Computed values

At the r2SCAN with HSE06 band edges level, a S-site vacancy in MgZn₂S₃ (Imm2) (site 4d at 0 0.17 0.26) shows a zero phonon line (electron capture at charge +1) of 2.09 eV, a mean phonon energy (electron capture at charge +1) of 16 meV and a classical barrier to nonradiative capture (electron capture at charge +1) of 0.10 eV.

According to r2SCAN, CaAg₉Sn₂ (R3̄m) has a permittivity at 633 nm (ε1) of -19 and a permittivity at 633 nm (ε2) of 13.

According to r2SCAN, Ba2SrF6 (Immm) has a mean phonon frequency (Ba) of 112 cm-1, a mean phonon frequency (Sr) of 137 cm-1 and a mean phonon frequency (F) of 227 cm-1.

According to r2SCAN+rVV10, LiYUS₄ (Imma) has a theoretical whole band gap of the insulating spin of 2.90 eV.

According to r2SCAN, SmNi₂P₂ (I4/mmm) has a volume of 14.4 Å³ per atom.

At the MACE-MPA-0 (machine-learned potential) level, MgAlInHfO6 (R3) shows an elastic constant C44 of 69.29 GPa, a Poisson's ratio (Hill average) of 0.296, a longitudinal speed of sound in a polycrystal of 6.508 km/s, a transverse speed of sound in a polycrystal of 3.501 km/s and an elastic Debye temperature of 518.1 K.

At the HSE06 + spin-orbit coupling level, HgSnS (Cmcm) shows a undoped conductivity over relaxation time (300 K) of 52 ×10¹⁸ per Ω m s, a undoped conductivity over relaxation time (600 K) of 55 ×10¹⁸ per Ω m s and a undoped conductivity over relaxation time (900 K) of 60 ×10¹⁸ per Ω m s.

At the r2SCAN level, the Mg₃₂TeSe₂₅S₆ (101̄0) surface (P3m1) shows a surface energy of 0.51 J/m².

At the r2SCAN level, TiTa₃Fe₈ (R3m) shows a bulk modulus of 183 GPa.

According to r2SCAN+U, CaCu3Mn3RuO12 (R-3) has a bulk modulus of 202 GPa.

According to HSE06, Sr₂MnTiO₆ (Pm3̄m) has a theoretical least direct gap of 1.95 eV.

According to r2SCAN, BaHfN2 (P4/nmm) has an electron Frohlich coupling of 1.42, an electron polaron binding of 67 meV, an electron polaron mass of 0.51 m_e and a mean longitudinal polar phonon of 47 meV.

At the r2SCAN level, Y5ScMg6 (Cmmm) shows a mean Bader basin volume (Y) of 23.7 Å³, a mean Bader basin volume (Sc) of 19.8 Å³ and a mean Bader basin volume (Mg) of 31.0 Å³.

According to r2SCAN, Ca₂Zn₃In₅ (Ibam) has a nearest neighbours (Zn–In) of 2.58 Å and a nearest neighbours (Ca–In) of 3.29 Å.

At the r2SCAN+rVV10 level, chalcopyrite CuGaTe₂ (remark: without LO-TO splitting) shows a highest zone-center phonon of 210 cm⁻¹.

At the r2SCAN level, La₃LuSe₆ (Pnnm) shows a lattice constant a of 14.764 Å and a lattice constant b of 17.778 Å. When La3LuSe6 (Pnnm) is measured, a = 14.62, b = 17.574, c = 4.154 Å (single crystal, 193 K, single-crystal X-ray diffraction, on the paper's own axes).